DFT results

Calculations on YInTiO5 [C2/c] with DFT (r2SCAN) yield an energy of formation of -3.02 eV/atom. As measured, Ba(BrO3)2 (C2/c) has a formation enthalpy of -752.7 kJ/mol (compiled standard thermochemical table). Calculations on Ba(BrO3)2 [C2/c] with DFT (r2SCAN) yield an energy of formation of -0.75 eV/atom. With SCAN, we obtain for trigonal Mg2HgCdSe4 [P3] (remark: doubtful: it includes the strain energy of another functional's geometry) an energy of formation of -0.93 eV/atom. Calculations on tetragonal YAg2Al2 [I4/mmm] with DFT (r2SCAN) yield an energy of formation of -0.31 eV/atom. Calculations on orthorhombic RaAg2SnSe4 [I222] with r²SCAN+rVV10 yield an energy of formation of -0.84 eV/atom. Calculations on EuRuB4 [Pbam] with DFT (r2SCAN) yield an energy of formation of -0.48 eV/atom. Calculations on trigonal V2Cr2GaSnC2 [P-3m1] (periodic 2/2 multilayer) with DFT (r2SCAN) (remark: doubtful) yield an energy of formation of -0.24 eV/atom. With DFT (r2SCAN), we obtain for monoclinic Sr21Sm2O24 [P2/m] an energy of formation of -3.04 eV/atom. Calculations on monoclinic Sc8Se3S4 [C2/m] with DFT (r2SCAN) yield an energy of formation of -1.83 eV/atom. With PET-OMat-S (machine-learned potential), we obtain for tetragonal LaTi2InC [P4/mmm] an energy of formation of -0.21 eV/atom. With DFT (r2SCAN), we obtain for hexagonal Hf6NiGa2 [P-62m] an energy of formation of -0.42 eV/atom. Calculations on tetragonal TiIr3Al2 [P4/mmm] with DFT (r2SCAN) yield an energy of formation of -1.03 eV/atom. With r²SCAN+rVV10, we obtain for rhombohedral PtRhTe6 [R-3] an energy of formation of -0.27 eV/atom. With r²SCAN+U, we obtain for triclinic Cu3RhF8 [P1] an energy of formation of -1.68 eV/atom. Calculations on Au2MgZn [P4/mmm] with DFT-LDA (remark: doubtful: it includes the strain energy of another functional's geometry) yield an energy of formation of -0.45 eV/atom. Calculations on rhombohedral Ni2CoTeO6 [R3] with r²SCAN+U yield an energy of formation of -1.28 eV/atom. With vdW-DF2, we obtain for tetragonal Hf4Pd [I4/mmm] (remark: doubtful: it includes the strain energy of another functional's geometry) an energy of formation of -0.23 eV/atom. Calculations on rhombohedral Nb2GaP [R-3m] with PET-MAD-S 1.6 (machine-learned potential) yield an energy of formation of -0.46 eV/atom. Calculations on rhombohedral SrMg(CO3)2 [R-3] with DFT (r2SCAN) yield an energy of formation of -2.33 eV/atom. With r²SCAN+rVV10, we obtain for orthorhombic KCeNpS4 [Imma] an energy of formation of -1.94 eV/atom. With r²SCAN+U, we obtain for orthorhombic Cu3FeO3 [Pca21] an energy of formation of -0.90 eV/atom. With r²SCAN+rVV10, we obtain for triclinic C9H19Cl2N3O5Pt [P-1] an energy of formation of -0.45 eV/atom. Calculations on Mn2V3O8 [Pca21] with r²SCAN+U yield an energy of formation of -2.34 eV/atom. Calculations on tetragonal MnAu3 [I4/mmm] with DFT (r2SCAN) yield an energy of formation of -0.22 eV/atom.